Simulation summary

* orthorhombic ZrPbO3 (Amm2, No. 38): r2SCANh theoretical VBM–CBM gap 3.73 eV
* orthorhombic ZnBaCl4 (Pbcn, No. 60): r2SCAN + spin-orbit coupling spin splitting of the valence band 0.00 meV, valence-band linear Rashba/Dresselhaus spin-splitting coefficient 0.00 eV Å, conduction-electron spin splitting 0.00 meV, conduction band spin splitting parameter α_c 0.00 eV Å
* triclinic C16H14FeN6S4 (P-1, No. 2): r2SCAN+rVV10 bulk elastic modulus 18 GPa
* tetragonal AlZr6Hf (P4/mmm, No. 123): DFT (r2SCAN) Hf 5d orbital occupancy per atom 2.9, occupied Hf 5d band center relative to the Fermi level -1.36 eV, Zr 4d orbital occupancy per atom 3.1, occupied Zr 4d band center relative to the Fermi level -1.41 eV, Al 3p orbital occupancy per atom 2.5, occupied Al 3p band center relative to the Fermi level -2.11 eV
* interface between NiAs and diamond(110): DFT (r2SCAN) interface energy E_int 4.08 J/m2
* monoclinic Cu2TlSeS2 (Cc, No. 9): DFT (r2SCAN) formation energy from the elements -0.30 eV atom⁻¹
* tetragonal ZrY2As3(001) (I4/mmm, No. 139), t_film = 16.8 Å: mBEEF DOS within ~0.2 eV of E_F 0.320 states/eV per atom
* polar orthorhombic HfO2 (Pca2_1, No. 29), In(i) migration, +3 charge state: DFT (r2SCAN) (remark: r2SCAN's barrier changed by +0.53 eV from the smaller supercell to the larger, so it may not be converged in the cell's size) [0 0 1] migration barrier 2.17 eV, upper bound on the migration barrier in the (0 1 0) plane 2.42 eV, upper bound on the 3D migration barrier 2.80 eV
* cubic AlFe7 (Im-3m, No. 229): DFT (r2SCAN) total magnetic moment per atom 2.24 μ_B/atom
* full-Heusler BiAuSr2: r2SCAN and r2SCAN+rVV10 static dielectric constant ε_0 32.5
* Ca2PdAlO6 (P21/c): DFT (r2SCAN) plasma frequency 1.61 eV, root-mean-square Fermi velocity 1.49 ×10⁵ m/s, product of resistivity and mean free path 30.3 ×10⁻¹⁶ Ω m², plasma frequency along the direction where it is lowest 1.58 eV, ħω_p (max) 1.67 eV, resistivity–mean free path product along the best axis 28.6 ×10⁻¹⁶ Ω m²
* GeAs (C2/c): r2SCANh theoretical VBM–CBM gap 1.96 eV [experiment: GeAs (monoclinic layered, C2/m): band gap = 0.8 eV (single crystal, 77 K, scanning tunnelling spectroscopy)]
* tetragonal SnMoW (I4/mmm, No. 139), (001) plane strained biaxially by -0.5%: optB88-vdW DOS within ~0.2 eV of E_F 0.341 states/eV per atom
* monoclinic TaSn2Se6 (C2/m, No. 12): r2SCAN+rVV10 imaginary part of the interband dielectric function at 3 eV 5.9, imaginary part of the interband dielectric function at 5 eV 11
* hcp Cd (P6_3/mmc, No. 194): DFT-PBE effective isotropic shear modulus μ 14.0 GPa, isotropic Young's modulus 37.7 GPa, isotropic Poisson ratio ν 0.349, second-order elastic constant C11 80.0 GPa, second-order elastic constant C12 43.6 GPa, second-order elastic constant C13 30.0 GPa [experiment: shear modulus = 24.1 GPa, Young's modulus = 55 GPa (hcp, average), Poisson's ratio = 0.29 (hexagonal, polycrystal, derived from measured elastic moduli), C11 = 121 GPa (hcp, single crystal), C12 = 40 GPa (single crystal), C13 = 40.53 GPa (single crystal, 300 K)]
* triclinic C26H28CoN2O10 (P-1, No. 2): r2SCAN+rVV10 formation energy from the elements -0.36 eV atom⁻¹
* tetragonal Ag2YGe2 (I4/mmm, No. 139): DFT (r2SCAN) optical reflectivity R at 450 nm 47 %, optical reflectivity R at 550 nm 46 %, optical reflectivity R at 633 nm 48 %, optical reflectivity R at 650 nm 49 %
* monoclinic PtSmF7 (P2_1/c, No. 14): DFT (r2SCAN) bulk elastic modulus 52 GPa
* orthorhombic IrCaO3 (Cmcm, No. 63): vdW-DF-C09 (remark: doubtful: it includes the strain energy of another functional's geometry) formation energy from the elements -2.10 eV atom⁻¹
* hexagonal GaZn3YBaO7(11-20) (P6_3mc, No. 186), half a plane of Zn2O4 termination above BaYZnGaO3: DFT (r2SCAN) position of filled surface states above the valence band edge 0.31 eV, average surface stress (f_xx + f_yy)/2 (positive in tension) 0.2 N/m
* Nb6Mo5Si (Immm): DFT (r2SCAN) Re ε_r at 633 nm wavelength -0.60, absorptive part ε_2 of the complex permittivity for 633 nm light 33
* monoclinic Au4Yb (C2/m, No. 12), In dopant on an Au site, sublattice concentration 1/24: hybrid DFT (HSE06) (remark: doubtful: it includes the strain energy of another functional's geometry) ΔE_sub -0.23 eV
* CaRuAs2 (P4/nmm): DFT (r2SCAN) Fermi-level DOS projected onto Ca 3d orbitals (per eV per Ca atom) 0.18, Fermi-level DOS projected onto Ru 4d orbitals (per eV per Ru atom) 0.78, Fermi-level DOS projected onto As 4s orbitals (per eV per As atom) 0.009, Fermi-level DOS projected onto As 4p orbitals (per eV per As atom) 0.23
* monoclinic Al3GaInY2Sb7 (Cm, No. 8): PET-OMat-S+D3(BJ) (machine-learned potential) average volume per atom 29.1 Å³ per atom
* SrMgSb (I4/mmm), at 8 GPa: DFT (r2SCAN) relative volume variation -13.54 %
* Sc3Te2S2 (C2/m): DFT (r2SCAN) Sc 3d orbital occupancy per atom 1.8, occupied Sc 3d band center relative to the Fermi level -3.46 eV, Te 5s orbital occupancy per atom 1.8, occupied Te 5s band center relative to the Fermi level -11.62 eV, Te 5p orbital occupancy per atom 4.6, occupied Te 5p band center relative to the Fermi level -3.10 eV
* hexagonal Mg3BO3F3 (P6_3/m, No. 176), O-site vacancy, growth conditions giving the lowest defect formation energy: r2SCAN with HSE06 band edges (remark: further charges may be stable) formation energy with the Fermi level at midgap 2.32 eV
* orthorhombic Ni4Mg2Si3 (Cmce, No. 64): DFT (r2SCAN) imaginary part of the interband dielectric function at 0.5 eV 108, imaginary part of the interband dielectric function at 0.75 eV 55, imaginary part of the interband dielectric function at 1 eV 41, imaginary part of the interband dielectric function at 1.25 eV 30, imaginary part of the interband dielectric function at 1.5 eV 24, imaginary part of the interband dielectric function at 2 eV 16
* FeB4 (Pnnm), (010) surface, ending in B over B and B: DFT (r2SCAN) vacuum work function 6.06 eV
* monoclinic La3Si2O8Cl (C2/c, No. 15): DFT (r2SCAN) specific heat capacity at constant volume c_V (T = 298 K) 0.406 J g⁻¹ K⁻¹
* melt-quenched amorphous 75SiO2–19Al2O3–6CaO (mol%): r2SCAN+rVV10 (remark: a learned potential made the glass; this method failed its lab check; its conductivities tend to be low) vibrational thermal conductivity at 100 K in the Allen–Feldman model 0.441 W m-1 K-1, vibrational thermal conductivity at 150 K in the Allen–Feldman model 0.619 W m-1 K-1, vibrational thermal conductivity at 200 K in the Allen–Feldman model 0.743 W m-1 K-1, vibrational thermal conductivity at 250 K in the Allen–Feldman model 0.834 W m-1 K-1, vibrational thermal conductivity at 400 K in the Allen–Feldman model 0.994 W m-1 K-1, vibrational thermal conductivity at 500 K in the Allen–Feldman model 1.05 W m-1 K-1
* monoclinic VAlO4 (P2/c, No. 13): DFT (r2SCAN) (remark: without LO-TO splitting) top zone-centre optical mode 857 cm⁻¹